| Crystal | Space group | Case | Method | Remark | Result | observed |
|---|---|---|---|---|---|---|
| YInTeSe | R3m | at 300 K | r²SCAN+rVV10 | - | frequency below which heat is carried (50%) 29 cm-1; frequency below which heat is carried (90%) 107 cm-1 | - |
| tetragonal Ta2B (101)/rhombohedral Bi2Te2Se (0001) interface | - | - | r²SCAN+rVV10 | - | shortest distance across 2.68 Å | - |
| Mg2Si2AsP3 | #5 | O substituting for As (OAs), defect formation energy minimized over growth conditions | r²SCAN with HSE06 band edges | - | formation energy with Fermi level at valence band top (charge +1) 1.45 eV; formation energy with Fermi level at valence band top (charge 0) 2.43 eV; formation energy with Fermi level at valence band top (charge -1) 3.87 eV | - |
| La2Zn4Ga3Si | #115 | - | DFT (r2SCAN) | - | Poisson ratio 0.29; density 6.68 g/cm³; hydrostatic bulk modulus 80.2 GPa | - |
| Ga4Se3S | #1 | Cm ordering, 39% unlike pairs | r²SCAN+D3(BJ)-ATM | - | volume 24.0 Å³/atom | - |
| MgHg4Zn3S8 | #156 | neutral Zn on the Hg site (ZnHg) (site 2 of 4), 48-site supercell, all Δμ = 0 relative to the elemental phases | DFT (PBEsol) | - | defect formation energy -1.35 eV | - |
| Y3InS6 | #58 | temperature: 300 K | DFT (r2SCAN) | - | median speed (heat carriers along the best direction) 1.8 km/s; median lifetime (heat carriers along the best direction) 2.9 ps | - |
| MoNi4 on InAlAs2 (110) | - | - | DFT (r2SCAN) | - | interface energy 0.85 J/m² | - |
| Ga4AsP3 | P-43m | - | DFT (r2SCAN) | - | electron Frohlich coupling 0.173; electron polaron binding 7.9 meV; electron polaron mass 0.34 m_e; hole Frohlich coupling 0.196; hole polaron binding 9.0 meV; hole polaron mass 0.44 m_e | - |
| NaLi5At6 | C2/m | - | r²SCAN+rVV10 | - | energy above hull 5 meV/atom; density 6.00 g/cm³; formation energy with spin-orbit coupling -1.044 eV/atom | - |
| Pd2CuZn | #12 | - | DFT (PBEsol) | - | volume 13.5 Å³/atom | - |
| Zr3Ru2Si4 | #12 | - | DFT (r2SCAN) | - | absorption of a small sphere in water (400 to 700 nm) 13 μm²/μm³; absorption of a small sphere in water (700 to 1350 nm) 5.1 μm²/μm³ | - |
| Cd3HgS3Se | Amm2 | - | r²SCAN+SOC | - | hole mass (harmonic mean over directions) 0.259 m_e | - |
| CaIn2Se4 | Cccm | at 600 K | r²SCAN+rVV10 | - | lattice thermal conductivity within one 100 nm grain (a) 0.92 W/(m K); lattice thermal conductivity within one 100 nm grain (b) 0.46 W/(m K); lattice thermal conductivity within one 100 nm grain (c) 0.44 W/(m K) | - |
| C24H30Cd2N2O10 | #2 | - | r²SCAN+rVV10 | - | energy of formation -0.42 eV/atom | - |
| Na2Ga2GeS6 | Fdd2 | - | B3LYP | - | calculated band gap 3.88 eV | band gap = 3.1 eV |
| K3CaHAs2O8 | #12 | - | DFT (r2SCAN) | - | bulk modulus 53 GPa | - |
| SrHN | #107 | - | DFT (PBEsol) | - | mean electron mass 0.29 m_e | - |
| SrCu3O4 | #65 | - | DFT (r2SCAN) | - | isochoric specific heat at 298 K 0.480 J/(g K) | - |
| Sr2ZnSi | P21/m | - | DFT (r2SCAN) | - | volume 29.5 Å³/atom | - |
| AuS | C2/m | - | r²SCAN+rVV10 shifted to the HSE06 gap | - | refractive index at 589 nm (at 25° from a) 2.95; refractive index at 589 nm (at 39° from c) 4.70; refractive index at 589 nm (along b) 5.22 | - |
| a-Si0.71Al0.29O0.4N0.97 | - | - | r²SCAN+rVV10 | a learned potential made the glass; this method failed its lab check; its conductivities tend to be low | Allen-Feldman thermal conductivity (100 K) 0.498 W/(m K); Allen-Feldman thermal conductivity (150 K) 0.800 W/(m K); Allen-Feldman thermal conductivity (200 K) 1.03 W/(m K); Allen-Feldman thermal conductivity (250 K) 1.21 W/(m K); Allen-Feldman thermal conductivity (400 K) 1.51 W/(m K); Allen-Feldman thermal conductivity (500 K) 1.62 W/(m K) | - |
| cubic BAs (110)/cubic BeS (110) interface | - | - | r²SCAN+rVV10 | - | work of separation 2.10 J/m²; shortest distance across 1.98 Å; interface dipole 0.95 eV | - |
| NaLi2AlF6 | #146 | - | r²SCAN shifted to the HSE06 gap | - | onset of direct absorption at 1 per μm 10.34 eV; calculated onset above band gap 0.12 eV; onset of direct absorption at 10 per μm 10.74 eV; direct absorption at 589 nm 0.00 per μm; efficiency of an ideal solar cell 0.5 μm thick by direct absorption 0.0 % | - |
| Mo2CoB2 | #127 | - | DFT (r2SCAN) | - | energy above hull 78 meV/atom; cohesive energy 6.06 eV/atom; density 8.78 g/cm³ | - |
| VFe4Pt5 | P4/mmm | - | r²SCAN + spin-orbit coupling | - | magnetic anisotropy constant 7.08 MJ/m³ | - |
| bismuth indate | #54 | - | hybrid DFT (HSE06) | - | calculated least direct gap 2.55 eV; calculated band gap with spin-orbit coupling 2.42 eV; calculated least direct gap with spin-orbit coupling 2.42 eV | - |
| Sc4GeC2S | P-6m2 | - | DFT (r2SCAN) | - | field gradient Vzz (S) 2.55 ×10²¹ V/m²; field gradient's asymmetry (S) 0.00; quadrupole coupling size (S) 4.28 MHz; highest NQR line (S) 2.14 MHz | - |
| Pd3Cu4Ag | #139 | - | DFT (r2SCAN) | - | field gradient Vzz (Cu) -0.56 ×10²¹ V/m²; field gradient's asymmetry (Cu) 0.65; quadrupole coupling size (Cu) 2.97 MHz; highest NQR line (Cu) 1.58 MHz; field gradient Vzz (Ag) -0.05 ×10²¹ V/m²; field gradient's asymmetry (Ag) 0.00 | - |
| Li3Ni2OsO6 | #12 | - | r²SCAN+U | - | shear modulus 66.7 GPa; Young's modulus 170 GPa; Poisson ratio 0.27; density 6.42 g/cm³; hydrostatic bulk modulus 122 GPa; universal anisotropy index 0.70 | - |
| CrB-type YGe | #63 | -1.2% [100] uniaxial strain | PET-OMat-S (machine-learned potential) | - | volume 22.8 Å³/atom | - |
| Sr2WMoO6 | #14 | - | r²SCAN+U | - | distance to the next valence band of its spin 0.61 eV | - |